DFT results

Formula; Symmetry; System; Theory; Result; lab value
Ti; Fm-3m; -; DFT-r2SCAN; "density of electronic states g(E) within roughly 0.2 eV on either side of the Fermi level 1.563 states/eV per atom; ⟨v_F⟩ 3.499 10⁵ m/s; G_H 39.30 GPa; E_VRH 105.5 GPa; Poisson's ratio from the Hill-averaged bulk and shear moduli 0.342; longitudinal acoustic velocity (polycrystalline average) 5.985 km/s"; "Ti (P63/mmc): shear modulus 43.8 GPa (293 K), Young's modulus 116 GPa (ultrasonic pulse-echo), Poisson's ratio 0.321 (isotropic); Ti (phase not stated): longitudinal speed of sound 6070 m/s (polycrystal, 293 K, isotropic, unbounded solid)"
tetragonal AlFeGe(0 0 1); P4/nmm; 5.5 Å thick; AM05; density of electronic states g(E) within roughly 0.2 eV on either side of the Fermi level 0.844 states/eV per atom; -
hexagonal AlAgMg₂; P6₃/mmc; keeping the Mg₂CuAl lattice; AM05; density of electronic states g(E) within roughly 0.2 eV on either side of the Fermi level 0.285 states/eV per atom; -
SrAg3Si2; P6/mmm; -; DFT-HSE06; density of electronic states g(E) within roughly 0.2 eV on either side of the Fermi level 0.437 states/eV per atom; -
rhombohedral V₂O₃; -; (101̄0) in-plane biaxial strain of -3.6%; DFT-PBEsol; "density of electronic states g(E) within roughly 0.2 eV on either side of the Fermi level 0.445 states/eV per atom; spin polarisation of the electronic states near the Fermi level 43.42 %; largest atomic spin magnetic moment 0.820 Bohr magnetons"; unstrained V2O3 (R-3c): ordered moment 1.2 μB (for V)
monoclinic CoMn₂S₂O₄; Cm; uniaxial strain ∥ [010]: -1.6%; rev-vdW-DF2; "density of electronic states g(E) within roughly 0.2 eV on either side of the Fermi level 0.371 states/eV per atom; spin polarisation of the electronic states near the Fermi level 70.53 %; largest atomic spin magnetic moment 2.741 Bohr magnetons"; -
orthorhombic NiHfGe(0 1 0); Pnma; 3.8 Å thick; r²SCAN+rVV10; density of electronic states g(E) within roughly 0.2 eV on either side of the Fermi level 0.484 states/eV per atom; -
tetragonal Nb₂Si(1 0 1); I4/mcm; 3.9 Å thick; r²SCAN+SOC; density of electronic states g(E) within roughly 0.2 eV on either side of the Fermi level 0.815 states/eV per atom; -
tetragonal Ag₄LaMg₅(1 0 1); P4/mmm; 9.7 Å thick; DFT (LDA); density of electronic states g(E) within roughly 0.2 eV on either side of the Fermi level 0.519 states/eV per atom; -
hexagonal Al₂PtIrMg₄; P6̄m2; +2% (0001) biaxial strain, out-of-plane dimension fixed; HSEsol; density of electronic states g(E) within roughly 0.2 eV on either side of the Fermi level 0.363 states/eV per atom; -
cubic Cu₇Pd; Fm3̄m; -; AM05; density of electronic states g(E) within roughly 0.2 eV on either side of the Fermi level 0.289 states/eV per atom; -
tetragonal Ni₂PtMo; I4̄m2; -; r²SCAN+rVV10; "density of electronic states g(E) within roughly 0.2 eV on either side of the Fermi level 0.740 states/eV per atom; ⟨v_F⟩ 3.236 10⁵ m/s; directionally averaged bare plasma frequency 4.283 eV; intraband plasma frequency ω_p (E ∥ ab) 4.906 eV; c-axis Drude plasma frequency 2.625 eV; directionally averaged resistivity–mean free path product 9.944 10⁻¹⁶ Ω m²"; -
C15 Cr₂Nb; -; uniaxial strain ∥ [001]: +0.8%; DFT-r2SCAN; "density of electronic states g(E) within roughly 0.2 eV on either side of the Fermi level 0.997 states/eV per atom; elastic strain energy 0.387 meV atom⁻¹; uniaxial tensile stress (negative in compression) 1.195 GPa"; -
tetragonal InPd₆Ti; P4/mmm; -; DFT-HSE06; density of electronic states g(E) within roughly 0.2 eV on either side of the Fermi level 0.182 states/eV per atom; -
orthorhombic GaZn₂Ir₃(0 1 0); Cmmm; 6.4 Å thick; DFT-r2SCAN; density of electronic states g(E) within roughly 0.2 eV on either side of the Fermi level 0.637 states/eV per atom; -
TiTa2WN4; P3m1; (11-20) surface, 7.2 Å film; v2-sregTM; density of electronic states g(E) within roughly 0.2 eV on either side of the Fermi level 0.576 states/eV per atom; -